Computed values

We ran PBE0 on monoclinic Na<sub>2</sub>CdGe<sub>2</sub>Se<sub>6</sub> in No. 9 (r2SCAN+rVV10 optimized structure) and found that its calculated band gap E<sub>g</sub> is 3.11 eV.
We ran HSE06 hybrid DFT on SrTa2Nb2O6 in P4/mmm and found that its calculated band gap E<sub>g</sub> is 0.00 eV.
When monoclinic KSc(SO<sub>4</sub>)<sub>2</sub> in No. 12 is calculated with HSE06 hybrid DFT, the calculated band gap E<sub>g</sub> is 6.50 eV.
We ran HSE06 hybrid DFT on K2CdZnF6 in Fm-3m (on the lattice of Rb2CdZnF6) and found that its calculated band gap E<sub>g</sub> is 5.43 eV.
We ran r2SCANh on monoclinic Rb<sub>2</sub>ZnBr<sub>4</sub> in No. 11 and found that its calculated band gap E<sub>g</sub> is 5.04 eV.
We ran rVV10 on triclinic C<sub>28</sub>H<sub>14</sub>Cl<sub>2</sub>N<sub>4</sub> in No. 2 (remark: doubtful: the gap is so narrow that the bands may be crossed or inverted) and found that its calculated band gap E<sub>g</sub> is 0.09 eV.
When orthorhombic Ba<sub>2</sub>Ti<sub>13</sub>O<sub>22</sub> in No. 64 is calculated with HSE06 hybrid DFT, the calculated band gap E<sub>g</sub> is 0.00 eV.
We ran HSE06 hybrid DFT on GaAsS3Se in P1, No. 1 and found that its calculated band gap E<sub>g</sub> is 2.46 eV.
When rhombohedral Li<sub>3</sub>WF<sub>7</sub> in No. 160 is calculated with HSE06 hybrid DFT, the calculated band gap E<sub>g</sub> is 3.31 eV.
We ran HSE06 hybrid DFT on cubic Rb<sub>2</sub>PoCl<sub>6</sub> in No. 225 and found that its calculated band gap E<sub>g</sub> is 3.94 eV.
When orthorhombic Cu<sub>2</sub>InBSe<sub>4</sub> in No. 39 is calculated with r2SCAN0, the calculated band gap E<sub>g</sub> is 1.81 eV.
We ran HSE06 hybrid DFT on rhombohedral SrMgSe<sub>2</sub> in No. 166 and found that its calculated band gap E<sub>g</sub> is 3.18 eV.
We ran HSE06 hybrid DFT on monoclinic HfS<sub>3</sub> in No. 11 and found that its calculated band gap E<sub>g</sub> is 1.94 eV. When it is measured, the optical gap is 2.8 eV (ZrSe3 type, optical absorption).
We ran r2SCAN0 on Ba4SiGe in R-3m (remark: doubtful) and found that its calculated band gap E<sub>g</sub> is 1.14 eV.
We ran DFT-LDA on Fe2Ni3Pt in P4/mmm and found that its calculated band gap E<sub>g</sub> is 0.00 eV.
We ran HSE06 hybrid DFT on orthorhombic K<sub>2</sub>SnAs<sub>2</sub> in No. 72 and found that its calculated band gap E<sub>g</sub> is 1.64 eV.
We ran r2SCANh on orthorhombic NdTaO<sub>4</sub> in No. 36 (remark: 4f levels left out) and found that its calculated band gap E<sub>g</sub> is 4.90 eV.
We ran HSE06 hybrid DFT on cubic MgTe in No. 216 and found that its calculated band gap E<sub>g</sub> is 3.27 eV. As measured, it has a band gap of 3.5 eV (quoted in the Experimental column of Table 1).
When trigonal TaZrVN<sub>3</sub> in No. 143 is calculated with HISS+SOC, the calculated band gap E<sub>g</sub> is 0.00 eV.
When BaCa2N2 in P-3m1 is calculated with HSE06 hybrid DFT, the calculated band gap E<sub>g</sub> is 2.07 eV.
We ran HSE06+D3 on rock-salt KCl in No. 225 and found that its calculated band gap E<sub>g</sub> is 6.68 eV. As measured, it has a band gap of 8.5 eV (rock-salt, approximate).
We ran B1WC on monoclinic C<sub>7</sub>H<sub>5</sub>As in No. 7 and found that its calculated band gap E<sub>g</sub> is 3.43 eV.
When D022 VAl<sub>3</sub> (strained +1.2% in shear between [100] and [001]) is calculated with HSEsol, the calculated band gap E<sub>g</sub> is 0.00 eV.
When trigonal BaSn<sub>2</sub>Te<sub>3</sub> in No. 164 is calculated with TPSS, the calculated band gap E<sub>g</sub> is 0.83 eV.
We ran HSE06 hybrid DFT on C8HN4O2Rb in P21/c and found that its calculated band gap E<sub>g</sub> is 2.21 eV.
We ran r2SCAN meta-GGA on orthorhombic Ti in No. 72 and found that its calculated band gap E<sub>g</sub> is 0.00 eV. Experimentally, Ti (P63/mmc) has a band gap of 0 eV (a metal, no gap).
We ran HSE06 hybrid DFT on trigonal Mo<sub>2</sub>C in No. 164 and found that its calculated band gap E<sub>g</sub> is 0.00 eV. In the lab, Mo2C (hexagonal, L'3 type, P63/mmc) shows a band gap of 0 eV (a metal, no gap).
We ran DSH on orthorhombic WO<sub>3</sub> in No. 60 (+0.5% strain applied along the [100] axis) and found that its calculated band gap E<sub>g</sub> is 3.61 eV. When unstrained WO3 (P21/c) is measured, the band gap is 2.76 eV.
When monoclinic Sr<sub>2</sub>TmWO<sub>6</sub> in No. 12 is calculated with HSE06 hybrid DFT (remark: 4f levels left out), the calculated band gap E<sub>g</sub> is 1.22 eV.
We ran HSE06 hybrid DFT on AlH3 in Fd-3m and found that its calculated band gap E<sub>g</sub> is 4.32 eV. In experiments on AlH3 (R-3c), the optical gap is 3.72 eV (powder, UV-vis diffuse reflectance absorption edge).
We ran HSE06 hybrid DFT on orthorhombic Cu<sub>3</sub>PTe<sub>4</sub> in No. 31 (remark: without spin-orbit coupling) and found that its calculated band gap E<sub>g</sub> is 0.09 eV.
When cubic Zn<sub>4</sub>B<sub>6</sub>O<sub>13</sub> in No. 217 is calculated with HSE06 hybrid DFT, the calculated band gap E<sub>g</sub> is 5.46 eV. Measurements on Zn4B6O13 (I-43m) find a band gap of 5.71 eV (UV cutoff edge in transmission).